First-principles data

1. triclinic MgMo₃S₄ [P-1]: Boltzmann equation in r²SCAN share of the lattice thermal conductivity that is tunnelling between modes at 300 K by the Boltzmann equation in r2SCAN 12.59 %, ratio of the best direction's lattice thermal conductivity to the worst's at 300 K by the Boltzmann equation in r2SCAN 1.57, lattice thermal conductivity in its worst direction at 300 K by the Boltzmann equation in r2SCAN 1.76 W/(m K), mean width of the phonons, as a share of their frequency, at 300 K by the Boltzmann equation in r2SCAN 3.66 %, mean lattice thermal conductivity at 300 K by the Boltzmann equation in r2SCAN 2.15 W/(m K), mean lattice thermal conductivity in r2SCAN at 300 K in grains of 20 nm 1.1 W/(m K)
2. tetragonal ordered AlAs₀.₅P₀.₅ [P-4m2]: Boltzmann equation in r²SCAN share of the lattice thermal conductivity that is tunnelling between modes at 300 K by the Boltzmann equation in r2SCAN 0.06 %, ratio of the best direction's lattice thermal conductivity to the worst's at 300 K by the Boltzmann equation in r2SCAN 1.28, lattice thermal conductivity in its worst direction at 300 K by the Boltzmann equation in r2SCAN 53.99 W/(m K), mean width of the phonons, as a share of their frequency, at 300 K by the Boltzmann equation in r2SCAN 0.34 %, mean lattice thermal conductivity in r2SCAN at 300 K 64.2 W/(m K)
3. tetragonal scheelite BiVO₄ [I4₁/a]: Boltzmann equation in r²SCAN share of the lattice thermal conductivity that is tunnelling between modes at 300 K by the Boltzmann equation in r2SCAN 39.30 %, ratio of the lattice thermal conductivity in r2SCAN at 300 K in the best direction to that in the worst 1.31, lattice thermal conductivity in r2SCAN at 300 K in the worst direction 1.35 W/(m K), mean width of the phonons, as a share of their frequency, in r2SCAN at 300 K 6.6 %, mean lattice thermal conductivity at 300 K by the Boltzmann equation in r2SCAN 1.63 W/(m K) [measured: BiVO4 (C2/c): thermal conductivity = 1.74 W/(m K) (polycrystal, 96% dense, 295 K, laser flash diffusivity with DSC heat capacity)]
4. orthorhombic LaGaOSe₂ [Pca2₁]: Boltzmann equation in r²SCAN share of the lattice thermal conductivity that is tunnelling between modes at 300 K by the Boltzmann equation in r2SCAN 4.23 %, ratio of the best direction's lattice thermal conductivity to the worst's at 300 K by the Boltzmann equation in r2SCAN 2.54, lattice thermal conductivity in r2SCAN at 300 K in the worst direction 2.06 W/(m K), mean width of the phonons, as a share of their frequency, at 300 K by the Boltzmann equation in r2SCAN 1.58 %, mean lattice thermal conductivity at 300 K by the Boltzmann equation in r2SCAN 3.93 W/(m K)